formula & symmetry & case & measured & theory & average volume per atom [A^3/atom] \\
\hline
ordered Ba$_2$Zn$_{0.5}$Cd$_{0.5}$ & P4/nmm & superlattice with 2/2 periodicity & - & PET-OMAD-S (machine-learned potential) & 42.0 \\
ordered Mg$_{0.5}$Hg$_{0.5}$Te & Pmn2$_1$ & - & - & r2SCAN+SOC & 34.4 \\
BrCl$_3$Sn & Pmn2$_1$ & - & - & PET-OMat-S+D3(BJ) (machine-learned potential) & 33.3 \\
ReSTe & F-43m & - & volume 21.19 Å³/atom (diffraction) & TM & 21.0 \\
AlIn5Sb6 & P31m & - & - & r2SCAN meta-GGA & 34.2 \\
In5N2PAs2 & R3m & +1.6% biaxial strain in the (0001) plane & - & PET-OMAD-S (machine-learned potential) & 22.6 \\
Sb$_2$TaTi$_2$ & P4/mbm & - & - & r2SCAN meta-GGA & 19.3 \\
C14 Al$_2$Zr & - & - & - & r2SCAN meta-GGA & 17.6 \\
Zr4O5N2 & Cm & - & - & r2SCAN+rVV10 & 12.1 \\
Ta4RhFe3 & P4/mmm & - & - & PET-OMat-S (machine-learned potential) & 15.0 \\
CSi3 & P-6m2 & +1.5% biaxial strain in the (0001) plane & - & PET-OMat-S (machine-learned potential) & 15.1 \\
Cs2SO3 & P-3m1 & - & - & r2SCAN meta-GGA & 23.6 \\